Within a hybrid's calculation of manganese's light (HSE06 ΔSCF on r2SCAN+U's structure, scaled to measurement), AgMgF3 [R-3c] is found to have a luminescence energy of divalent manganese of 2.072 eV.
Within a hybrid's calculation of manganese's light (HSE06 ΔSCF on r2SCAN+U's structure, scaled to measurement), Sr2CaF6 [Immm] is found to have a luminescence energy of divalent manganese of 2.422 eV.